First-principles data

Crystal & Symmetry & System & expt. & Method & Remark & Result \\
\hline
MgCuP & Pnma, #62 & vacancy on the P sublattice & - & DFT-HSE06 & - & E(1+/0) - E_VBM 0.49 eV; E_CBM - E(1+/0) 0.00 eV \\
AlSb & F-43m, #216 & geometry: r2SCAN-rVV10 & smallest direct gap 2.22 eV & an optimally tuned hybrid with spin-orbit coupling & - & calculated smallest direct gap 2.20 eV \\
PuBrF6 & C2/m, #12 & - & - & r²SCAN+rVV10 & - & mean atoms-in-molecules (AIM) charge on Pu 2.93 e; mean atoms-in-molecules (AIM) charge on Br 0.57 e; mean atoms-in-molecules (AIM) charge on F -0.58 e \\
Mg2AlSi & P21/m, #11 & - & - & DFT-r2SCAN & - & CIELAB lightness L* 84; a* coordinate in CIELAB color space -1; b* (CIELAB color) -2; colour coordinate C* (CIELAB) 2 \\
AgZnGaTe3 & Cm, #8 & Mg incorporated on the Ga sublattice, at the allowed chemical potentials that minimize its formation energy & - & r²SCAN+rVV10 with HSE06 band edges & further charges may be stable & defect formation energy of the -1 charge state for EF at the valence band edge 0.55 eV \\
C15 HoRh2 & - & - & - & r²SCAN0 & - & formation energy per atom -0.95 eV per atom \\
MnIn2VCl6 & P-1 & - & - & r²SCAN+U & - & mean atomic volume 24.8 Å3/atom \\
Mn5Zn & Cmmm, #65 & in the unit cell of Mn5Al & - & DFT (LDA) & - & DOS within ~0.2 eV of EF 1.079 states/eV per atom; electron spin polarization in an energy window around EF 52.39 %; maximum spin magnetic moment on a single atom 2.298 μB \\
Y2O2(O2) & C2/m, #12 & p-type carriers & - & r²SCAN with spin–orbit coupling & - & highest power factor normalised by the relaxation time at 300 K 25 ×10¹⁰ W/(m K² s); highest power factor normalised by the relaxation time at 600 K 46 ×10¹⁰ W/(m K² s); highest power factor normalised by the relaxation time at 900 K 54 ×10¹⁰ W/(m K² s) \\
CeRuSn & C2/m, #12 & - & - & DFT-r2SCAN & - & interband part of Im ε(ω) at a photon energy of 0.5 eV 38; interband part of Im ε(ω) at a photon energy of 0.75 eV 30; interband part of Im ε(ω) at a photon energy of 1 eV 27; interband part of Im ε(ω) at a photon energy of 1.25 eV 26; interband part of Im ε(ω) at a photon energy of 1.5 eV 25; interband part of Im ε(ω) at a photon energy of 2 eV 20 \\
Na2BaRuF8 & P2/m, #10 & - & - & DFT-r2SCAN & - & formation energy per atom -2.87 eV per atom \\
MoP3O9 & Cc, #9 & - & - & r²SCAN+U & - & energy above the ground-state hull 0.0 meV/atom; theoretical density 3.24 g cm⁻³ \\